AMSET (on r2SCAN's bands) gives AgMgGaTe3 (space group No. 9) (wavelength: 213, thickness: 1200, diameter: 40, bias: 3, gap: HSE06, bands: semilocal) an electron mobility in the photodiode of 527.3 cm² V⁻¹ s⁻¹ and a mobility μp of holes in the photodiode material of 77.3 cm² V⁻¹ s⁻¹.
r2SCAN+rVV10 gives Zr2VTe6 (space group C2/m) (remark: doubtful: it includes the strain energy of another functional's geometry) an E_f of -0.83 eV atom⁻¹.
r²SCAN predicts that Ba2Pd3AgGa4 (space group No. 115) has a calculated VBM–CBM gap of 0.00 eV.
r2SCAN+rVV10 with HSE06 band edges gives a S-on-Ge antisite defect (SGe) in ordered GeSe0.25S0.75 (space group No. 2) (Wyckoff position 2i (0.24, 0.86, 0.37)) a (-2/0) charge transition level above the VBM of 0.64 eV and a (-2/0) charge transition level below the CBM of 0.99 eV.
dielectric-dependent PBE0 predicts that an a-Sc0.6B0.4O1.5/GaN stack (remark: a learned potential made the glass) has a calculated forbidden gap width of the dielectric of 7.001 eV.
r2SCAN with HSE06 band edges gives Mn on Ca's site in SrCa4O5 (space group C2/m) (site 4i at 0.4 0 0.6) a (+1/+2) charge transition level above the VBM of 1.67 eV, a (+1/+2) charge transition level below the CBM of 3.49 eV, a (0/+1) charge transition level above the VBM of 2.33 eV and a (0/+1) charge transition level below the CBM of 2.83 eV.
r2SCAN+SOC predicts that Pb3TeO6 (space group R-3) has a valence-band spin splitting Δv of 0.00 meV, a VB spin-splitting coefficient α of 0.00 eV Å, a spin splitting ΔCB of 0.00 meV and a spin-splitting coefficient α for conduction electrons of 0.00 eV Å.
r²SCAN gives KYP2O7 (space group No. 63) a conduction-band effective mass of 0.52 m_0.
r2SCAN+rVV10 with HSE06 band edges predicts that the Fe (110)–WO3 (010) interface has a Schottky barrier Φn of -0.04 eV.
r²SCAN predicts that Y4Zn3Ga (space group No. 166) has a compression modulus of 67 GPa.
r²SCAN gives SrY2Mg9 (space group R-3m) a logarithmic derivative of the magnetic moment with respect to volume of 0.38 and a bulk modulus of elasticity of 37.8 GPa.
r²SCAN gives a complex of N on the O site and Y on the La site (NO–YLa) in A-La2O3 (remark: the host may rearrange around N_O–Y_La(+4); the host may rearrange around N_O–Y_La(+3)) a (+3/+4) charge transition level above the VBM of 0.88 eV.
r2SCAN+rVV10 predicts that Tl2BiSbSe4 (space group No. 74) has a magnitude of the Sb quadrupole coupling constant of 34.2 MHz and a maximum antimony nuclear quadrupole resonance (NQR) frequency of 10.2 MHz.
r²SCAN predicts that a Sc2TcNi(101) slab (space group No. 123) has a work function of 3.24 eV.
MVS gives isoferroplatinum (FePt3) (remark: not the ground state) a DOS within ~0.2 eV of EF of 0.589 states/eV per atom, a mean Fermi speed of 4.581 10⁵ m/s, a spin polarization P close to the Fermi level of -54.50 % and a maximum site-projected spin moment of 3.516 Bohr magnetons. In experiments on it, the ordered moment is 3.3 μB (Cu3Au type, for Fe, 0 K, saturation moment).
HSE06+D3(BJ) gives Sb on the Se site (SbSe) (next to 3 Ge) in ordered Sn0.5Ge0.5SSe (space group No. 156) (1 in every 8 substituted) a calculated E_LUMO − E_HOMO of 0.000 eV.
HSE06 predicts that a HgCd2Te2Se(110) slab (space group No. 36) (outermost layer HgCdTeSe, subsurface Cd, from the bulk band edges) has a surface ionisation energy of 5.69 eV.
AM05 predicts that CuInTe2 (space group I-42d) has a compression modulus of 48 GPa. In the lab, CuInTe2 (I-42d) shows a bulk modulus of 45.4 GPa (chalcopyrite).
r²SCAN predicts that CrMoN2 (space group No. 194) has an elastic tensor component C11 of 529 GPa, an elastic tensor component C12 of 156 GPa, an elastic tensor component C13 of 117 GPa, an elastic tensor component C33 of 611 GPa and an elastic tensor component C44 of 122 GPa.
r2SCAN with HSE06 band edges gives Li on the Mg site (LiMg) in Mg2ZnSe2S (space group No. 36) (remark: further charges may be stable) a (-1/0) charge transition level above the VBM of 0.94 eV and a (-1/0) charge transition level below the CBM of 2.59 eV.
r²SCAN predicts that Cr2O3 (space group R-3c) (remark: not the ground state) has an average volume per atom of 9.7 Å³ per atom. In experiments on it, the volume is 9.62 Å³/atom (diffraction).
r²SCAN gives YbCu4Ga8 (space group No. 139) an E_f of -0.21 eV atom⁻¹.
r²SCAN gives Ti2AlN MAX phase a plasma frequency ωp of 3.96 eV, an RMS Fermi velocity of 4.15 ×10⁵ m/s, a resistivity–mean free path product (ρλ) of 13.7 ×10⁻¹⁶ Ω m², a smallest principal plasma frequency of 3.54 eV, a maximum plasma frequency of 4.15 eV and a ρ0λ along the best axis of 13.5 ×10⁻¹⁶ Ω m².
r²SCAN gives a Mn3CoAl4(104) slab (space group No. 123) (outermost layer Mn3CoAl4, subsurface Mn3CoAl4) a direction-averaged surface stress (tensile positive) of 0.8 N/m.